DFT results

| Crystal | Symmetry | Theory | Remark | Result | measured |
|---|---|---|---|---|---|
| FeCoP | P-62m | DFT-r2SCAN | the magnetic order is undecided | max. atomic moment 2.24 μB; volume magnetization μ0M 0.80 T; magnitude of the spin polarisation P at the Fermi energy 54 %; energy gain of the FM state over the most stable alternative spin configuration 4 meV per magnetic atom | - |
| Br1 Cu8 F31 Sr8 | Cm | r2SCAN+U | the magnetic order is undecided | max. atomic moment 0.81 μB; volume magnetization μ0M 0.00 T; energy gain of the FM state over the most stable alternative spin configuration -1 meV per magnetic atom | - |
| Ba1 Cl48 K7 Rb16 Rh8 | Cm | HSEsol | the magnetic order is undecided | max. atomic moment 0.71 μB; volume magnetization μ0M 0.00 T | - |
| Bi2 Fe4 O9 | Pbam | DFT-HSE06 | - | max. atomic moment 3.99 μB; volume magnetization μ0M 0.00 T; energy gain of the FM state over the most stable alternative spin configuration -186 meV per magnetic atom | ordered moment 3.73 μB (single crystal, for Fe, 15 K, single-crystal neutron diffraction) |
| Ni2ScNbO6 | P4/nmm | r2SCAN+U | - | max. atomic moment 1.56 μB; volume magnetization μ0M 0.00 T; energy gain of the FM state over the most stable alternative spin configuration -91 meV per magnetic atom | - |
| Mn1 Mo4 Ta5 | C2/m | DFT-r2SCAN | - | max. atomic moment 2.77 μB; volume magnetization μ0M 0.00 T; magnitude of the spin polarisation P at the Fermi energy 0.00 %; energy gain of the FM state over the most stable alternative spin configuration -99 meV per magnetic atom | - |
| skutterudite CeRu4Sb12 | - | DFT-r2SCAN | - | max. atomic moment 1.04 μB; volume magnetization μ0M 0.00 T; magnitude of the spin polarisation P at the Fermi energy 0.00 %; energy gain of the FM state over the most stable alternative spin configuration -11 meV per magnetic atom | - |
| Co1 N4 Nb1 Sr3 | P2_1/c | DFT-r2SCAN | - | max. atomic moment 1.61 μB; volume magnetization μ0M 0.00 T; energy gain of the FM state over the most stable alternative spin configuration -1 meV per magnetic atom | - |
| FeRe3O12 | P63/m | r2SCAN+U | the magnetic order is undecided | max. atomic moment 4.05 μB; volume magnetization μ0M 0.18 T; energy gain of the FM state over the most stable alternative spin configuration 0.0 meV per magnetic atom | - |
| Ag1 Ga16 O32 Sn7 | Cm | DFT-r2SCAN | the magnetic order is undecided | max. atomic moment 0.15 μB; volume magnetization μ0M 0.01 T | - |
| WMnPt6 | P4/mmm | DFT-r2SCAN | - | max. atomic moment 4.24 μB; volume magnetization μ0M 0.00 T; magnitude of the spin polarisation P at the Fermi energy 0.00 %; energy gain of the FM state over the most stable alternative spin configuration -15 meV per magnetic atom | - |
| SrFeSbO5 | C2/c | DFT-HSE06 | - | max. atomic moment 3.81 μB; volume magnetization μ0M 0.00 T; energy gain of the FM state over the most stable alternative spin configuration -16 meV per magnetic atom | - |